K₂Ir₈BeAl₅Ge₂ in No. 139 was studied in r2SCAN+rVV10, where its bulk modulus equals 56 GPa.

Within r²SCAN, FeCo₄ in No. 12 is found to have a bulk modulus of 203 GPa.

ScNb3Se6 in P6322 was studied in r2SCAN+rVV10, where its bulk modulus equals 82 GPa.

Zn₂AuGaTe₄ in No. 121 was studied in r2SCAN+rVV10, where its bulk modulus equals 55 GPa.

ScHf₂Zn₃ in No. 123 was studied in r²SCAN, where its bulk modulus equals 109 GPa.

Li₂CaN in No. 156 was studied in r²SCAN, where its bulk modulus equals 30 GPa.

LaCaNi₄In₂ in No. 187 was studied in PET-OMat-S (machine-learned potential), where its bulk modulus equals 61 GPa.

Within r2SCAN+rVV10, tantalum triselenide in No. 11 is found to have a bulk modulus of 49 GPa.

LaPN2 in C2/c was studied in r²SCAN, where its bulk modulus equals 84 GPa.

Within PBEsol, FePt₂Cd in No. 123 is found to have a bulk modulus of 193 GPa.

MnCo₄Al₅ in No. 123 was studied in MACE-MPA-0 (machine-learned potential), where its bulk modulus equals 157 GPa.

YCu4Au in F-43m was studied in r²SCAN, where its bulk modulus equals 131 GPa.

Within r²SCAN, NaInAsH in No. 186 is found to have a bulk modulus of 31 GPa.

Within r²SCAN, Sc₂Nb in No. 12 is found to have a bulk modulus of 81 GPa.

tantalum monoboride in No. 62 was studied in HSE06, where its bulk modulus equals 307 GPa. In the lab, TaB (Cmcm) shows a bulk modulus of 302 GPa (compression measurement).

SnPbC₃Si₃ in No. 6 was studied in HSE06, where its bulk modulus equals 49 GPa.

Ag₂ZnSiTe₄ in No. 82 was studied in r²SCAN, where its bulk modulus equals 47 GPa.

Within r²SCAN, Pd4BH3 in Pbam is found to have a bulk modulus of 140 GPa.

BaWF5 in C2/c was studied in r2SCAN+U, where its bulk modulus equals 53 GPa.

TaVFe in No. 74 was studied in r²SCAN, where its bulk modulus equals 197 GPa.

BaCu₂Ga in No. 166 was studied in r²SCAN, where its bulk modulus equals 56 GPa.

Cu₂AlBSe₄ in No. 82 was studied in r²SCAN, where its bulk modulus equals 83 GPa.

Within r²SCAN, TlBi₁₆Sc₁₅O₄₈ in No. 146 is found to have a bulk modulus of 83 GPa.

Hf₂TiTaN in No. 123 was studied in r²SCAN, where its bulk modulus equals 179 GPa.

K₂TaBiO₆ in No. 225 was studied in MACE-MPA-0 (machine-learned potential), where its bulk modulus equals 121 GPa.

Within PET-OMat-S (machine-learned potential), Ti₃NbMn₄ in No. 47 is found to have a bulk modulus of 172 GPa.

Within PET-OMAD-S (machine-learned potential), Lu₂Pd₂Si in No. 71 is found to have a bulk modulus of 113 GPa.

Within r²SCAN, Bi₂RuO₆ in No. 12 is found to have a bulk modulus of 114 GPa.

MgAl2SiN4 in I-42m was studied in r2SCAN+rVV10, where its bulk modulus equals 204 GPa.

Within r²SCAN, BiNbO4 in P-1 is found to have a bulk modulus of 88 GPa.

Cd₆S₄TeSe in No. 8 was studied in Stillinger-Weber (force field), where its bulk modulus equals 56 GPa.

Within r2SCAN+rVV10, TlIn7Te8Se4 in P1 is found to have a bulk modulus of 24 GPa.